{"compound": "Al2 Co1 Y1 Zn1", "space_group": "I4mm", "method": "MACE-MPA-0 (machine-learned potential)", "remark": "doubtful: it relaxed to a cell whose proportions differ from the given one's by over 8%; without LO-TO splitting", "highest phonon wavenumber at q = 0 (without LO–TO splitting) [cm-1]": 298}
{"compound": "Cs2 Hf1 Tb2 Te6", "space_group": "C2/m", "method": "r2SCAN+rVV10 shifted to the HSE06 gap", "refractive index extrapolated to infinite wavelength": 2.61, "optical permittivity ε_opt": 6.79, "589 nm refractive index": 3.24, "Δn (long-wavelength limit)": 0.274, "birefringence Δn at 589 nm": 0.826, "absorption threshold for vertical transitions at α = 1 μm⁻¹ [eV]": 2.20}
{"compound": "Nb1 Se6 Ta2", "space_group": "C2/m", "method": "r2SCAN+rVV10", "shear modulus G [GPa]": 23.0, "modulus of elasticity [GPa]": 58.3, "Poisson's ratio": 0.27, "density ρ [g/cm3]": 7.56, "bulk modulus B [GPa]": 36.2, "elastic anisotropy index Aᵁ": 5.9}
{"compound": "La2 S6 Ti1 W1", "space_group": "P4/mcc", "method": "r2SCAN+rVV10", "total magnetic moment per atom [μ_B/atom]": 0.00}
{"compound": "Mg6 S1 Se5", "space_group": "C2/m", "system": "S self-interstitial, under the most favorable growth conditions for the defect", "method": "r2SCAN with HSE06 band edges", "remark": "further charges may be stable", "ΔHf (EF = E_VBM + Eg/2) [eV]": 1.81}
{"compound": "Cd6 S2 Se1 Te3", "space_group": "C2/m", "method": "PET-OMat-S (machine-learned potential)", "B0 [GPa]": 54}
{"compound": "Mn2 Nb1 Ti1", "space_group": "P4/mmm", "method": "r2SCAN", "number of 3d electrons per titanium atom in filled states": 2.9, "occupied Ti 3d band centre relative to EF [eV]": -1.71, "number of 4d electrons per niobium atom in filled states": 4.4, "occupied Nb 4d band centre relative to EF [eV]": -2.54, "number of 3d electrons per manganese atom in filled states": 6.0, "occupied Mn 3d band centre relative to EF [eV]": -1.59}
{"compound": "ScTiV2O6", "space_group": "R3", "method": "r2SCAN+U", "dE_g/dP [meV/GPa]": -2.9, "computed hydrostatic deformation potential of the gap (dE_g/dlnV) [eV]": 0.59, "computed dE_g^dir/d ln V [eV]": 0.20, "log-log slope of magnetic moment versus volume": 0.29, "bulk modulus B [GPa]": 202}
{"compound": "TmAcWO6", "space_group": "P312", "method": "r2SCAN", "density of states effective mass for electrons [m0]": 2.3, "effective density of states at the conduction band edge at room temperature [cm^-3]": 8.5e+19, "E_CB2 − E_CB1 [eV]": 0.26}
{"compound": "Li2 Np1 O6 Pb2", "space_group": "P-3", "method": "r2SCAN+rVV10", "zz component of the Li electric-field-gradient tensor in its principal axis system [×10²¹ V/m²]": 0.197, "EFG asymmetry parameter η at the Li site": 0.00, "magnitude of the Li quadrupole coupling constant [MHz]": 0.191, "highest ν_NQR(Li) [MHz]": 0.095, "zz component of the Pb electric-field-gradient tensor in its principal axis system [×10²¹ V/m²]": -37.5, "EFG asymmetry parameter η at the Pb site": 0.00}
{"compound": "Sr2MgOsO6", "space_group": "I4/m", "method": "r2SCAN", "total magnetic moment per atom [μ_B/atom]": 0.20}
{"compound": "Ba2 Cu5 S6 Y1", "space_group": "C2/m", "system": "for T = 300 K", "method": "r2SCAN", "median phonon group velocity (heat-carrying modes, κ_max direction) [km s⁻¹]": 2.0, "median heat-carrier lifetime in the most thermally conductive direction [ps]": 7.6}
{"compound": "LuS2", "space_group": "C2/m", "method": "HSE06", "computed Eg [eV]": 2.87}
{"compound": "Pd1 Pt2 Te2", "space_group": "P-1", "method": "r2SCAN", "maximum ρλ over the transport axes [×10⁻¹⁶ Ω m²]": 21.1}
{"compound": "Zr5SnGe2", "space_group": "I4/mcm", "method": "r2SCAN", "real dielectric function ε1(633 nm)": 3.5, "dielectric loss factor ε″ at 633 nm wavelength": 16}
{"compound": "strontianite (SrCO₃)", "space_group": "Pnma", "method": "AM05, Reuss's bound, as under hydrostatic pressure", "B0 [GPa]": 56, "measured": "bulk modulus = 62 GPa (powder, high-pressure X-ray diffraction)"}
{"compound": "Br2 Na5 S4 Ta1", "space_group": "Amm2", "method": "r2SCAN+rVV10", "average net Bader charge per Na atom [e]": 0.87, "average net Bader charge per Ta atom [e]": 2.12, "average net Bader charge per S atom [e]": -1.18, "average net Bader charge per Br atom [e]": -0.87}
{"compound": "olivine Cd₂GeO₄", "method": "RPBE", "heat of formation [eV per atom]": -1.25}
{"compound": "Bi1 In1 O2", "space_group": "R-3m", "method": "r2SCAN", "remark": "metallic, and in good metals electrons carry most of the heat", "Pugh's ductility index (B/G)": 2.96, "P-wave velocity VP [km s⁻¹]": 4.53, "transverse sound velocity [km s⁻¹]": 2.19, "mean sound velocity vm [km s⁻¹]": 2.46, "θ_Debye [K]": 286, "theoretical minimum κL [W/(m K)]": 0.76}
{"compound": "Mn1 Ni1 Pt1 Rh1", "space_group": "Pmmm", "method": "r2SCAN", "stiffness matrix element C11 [GPa]": 271, "stiffness matrix element C12 [GPa]": 171, "stiffness matrix element C13 [GPa]": 161, "stiffness matrix element C22 [GPa]": 282, "stiffness matrix element C23 [GPa]": 142, "stiffness matrix element C33 [GPa]": 308}
{"compound": "IrSb2", "space_group": "P21/c", "method": "r2SCAN", "B0 [GPa]": 129}
{"compound": "B2 Ni5 Zn1", "space_group": "Immm", "method": "r2SCAN", "B0 [GPa]": 199}
{"compound": "Ir1 Mn1 Ni2", "space_group": "P4/mmm", "method": "r2SCAN", "volume-normalised absorption cross-section of a small spherical particle in water over 400–700 nm [μm²/μm³]": 9.9, "volume-normalised absorption cross-section of a small spherical particle in water over 700–1350 nm [μm²/μm³]": 4.0}
{"compound": "β-ZnMoO₄", "system": "-4.5% biaxial strain parallel to (100)", "method": "PET-OMat-S (machine-learned potential)", "lowest optical phonon frequency at Γ (imaginary shown as negative) [cm-1]": 104.9}
{"compound": "CuZn(110) on Ti-ended Ti3AlC2(0001) (312 MAX structure)", "method": "r2SCAN+rVV10", "W_sep [J/m²]": 3.91, "work of adhesion (capped at twice the metal surface energy) [J/m²]": 3.23, "wetting angle [°]": 0, "interfacial spacing d [Å]": 2.24}
{"compound": "Ag1 Bi1 Ti6", "space_group": "Amm2", "method": "r2SCAN", "number of 3d electrons per titanium atom in filled states": 3.0, "occupied Ti 3d band centre relative to EF [eV]": -1.26, "number of 4d electrons per silver atom in filled states": 9.7, "occupied Ag 4d band centre relative to EF [eV]": -5.28, "number of 6s electrons per bismuth atom in filled states": 1.6, "occupied Bi 6s band centre relative to EF [eV]": -12.20}
{"compound": "Co1 O24 P6 W3", "space_group": "R3", "method": "r2SCAN+U", "μ_0M_s [T]": 0.025}
{"compound": "InGaP2S8", "space_group": "P222", "method": "r2SCAN+rVV10", "CBM effective mass [m0]": 4.30}
{"compound": "LiRa2IO6", "space_group": "Fm-3m", "method": "r2SCAN", "E_hull [meV/atom]": 0.0, "cohesive energy of the solid [eV per atom]": 4.22, "density ρ [g/cm3]": 7.70, "SOC-corrected formation energy [eV per atom]": -1.923}
{"compound": "SrAu2Si", "space_group": "Cmcm", "method": "r2SCAN", "average volume per atom [A^3/atom]": 21.6}
{"compound": "InAsS", "space_group": "P21/m", "method": "HSE06 + spin-orbit coupling", "intrinsic thermopower at room temperature with a scattering rate proportional to the density of states [μV K⁻¹]": 76}
{"compound": "Pt₃Sn deposited on 6H-SiC (000-1)", "method": "r2SCAN with HSE06 band edges", "remark": "this method failed its lab check", "φBn [eV]": 0.87, "φBp [eV]": 2.04}